First-principles data

formula, symmetry, case, functional, remark, conduction-band effective mass [m_e], observed
half-Heusler PtHfGe, -, -, DFT-PBEsol, -, 1.01, -
ordered Si0.5Ge0.5O2, "P21, No. 4", ε_biax = +3% in the (001) plane, PW91, -, 0.69, -
hexagonal cadmium sulfide, -, -, DFT-r2SCAN, -, 0.16, "electron mass 0.205 m_e (wurtzite, single crystal, exciton magneto-absorption)"
NaCl-type lithium iodide, -, ε_biax = -0.75% in the (001) plane, DFT-PBE, doubtful: the result may owe much to the strain of another method's geometry, 0.56, -
Ge2SiN4, "Cc, No. 9", ε_biax = -0.5% in the (001) plane, PBE+D3(BJ), -, 0.30, -
copper(I) iodide (CuI), "C2/m, No. 12", -, DFT-r2SCAN, -, 0.26, "CuI (F-43m): electron mass 0.3 m_e (from emission band temperature shift, exciton-electron collision emission)"
AlB3N4, "Cm, No. 8", -, DFT (LDA), -, 0.46, -
GeSiC2, P-4m2, -1% uniaxial strain along [001], vdW-DF-cx, -, 0.30, -
rubidium azide (RbN3), "R-3m, No. 166", -, DFT-r2SCAN, -, 0.94, -
Ga2InScO6, "R3, No. 146", -, DFT-PBEsol, -, 0.29, -
ordered HfSn0.5Si0.5O4, "I-4m2, No. 119", -, DFT-PBE, -, 0.55, -
NiLi2H4, "I4/mmm, No. 139", at the lattice parameters of Li2PdH4, DFT (LDA), -, 0.41, -
indium telluride chloride (InTeCl), "Pnma, No. 62", -, DFT-r2SCAN, -, 0.26, -
cubic Cs3Sb, Fm-3m, at 0.5 GPa, DFT-PBEsol, doubtful, 0.27, -
YAlN2, P3m1, -, DFT-PBE, -, 0.25, -
Al2GaP2As, "P3m1, No. 156", ε_biax = +1% in the (0001) plane, DFT-PBEsol, -, 0.33, -
zinc telluride (ZnTe), -, ε_biax = -0.5% in the (001) plane, LAK, -, 0.11, unstrained ZnTe (F-43m): electron mass 0.13 m_e
zircon-type lutetium phosphate, "I41/amd, No. 141", -, WC, -, 0.46, -
ordered K2Se0.25S0.75, "Pm-3m, No. 221", -, DFT-PBEsol, -, 0.34, -
alpha-tin monoxide, -, -, DFT-r2SCAN, -, 0.27, -
ordered Cd0.5Zn0.5S, "P-4m2, No. 115", under 0.5 GPa, DFT-r2SCAN, -, 0.17, -
GeBiSbTe4, "R3m, No. 160", -, rev-vdW-DF2, -, 0.09, -
AuAgBr2, "C2/m, No. 12", -, DFT-r2SCAN, -, 0.54, -
AlB2N3, "I-4m2, No. 119", ε_biax = -1.6% in the (001) plane, revPBE, -, 0.44, -
In2SrP2, "P63/mmc, No. 194", -, r2SCAN+rVV10, -, 0.12, -
β-silicon carbide, -, -1.6% [110] uniaxial strain, DFT-r2SCAN, -, 0.29, "unstrained SiC (zincblende, F-43m): electron mass 0.31 m_e"
potassium telluride (K2Te), "Fm-3m, No. 225", -, PBEsol+D3, -, 0.28, -
wurtzite zinc sulfide, -, ε_biax = -1% in the (11-20) plane, DFT-PBEsol, -, 0.18, unstrained ZnS (P63mc): electron mass 0.28 m_e (experimental value quoted from Madelung's 1992 compilation)
indium phosphide (InP), -, ε_biax = -1% in the (111) plane, DFT-r2SCAN, -, 0.08, "unstrained InP (cubic, F-43m): electron mass 0.08 m_e"
TaBa2TlO6, "Fm-3m, No. 225", -, DFT-r2SCAN, -, 0.37, -
Al2ScN3, "P3m1, No. 156", at the lattice parameters of GaAl2N3, DFT-PBE, -, 0.99, -
low quartz (silica), -, under 1.5 GPa, DFT-PBEsol, -, 0.49, "SiO2 (amorphous): electron mass 0.5 m_e (film, tunnelling effective mass, thermally grown thin oxide, Fowler-Nordheim tunnelling)"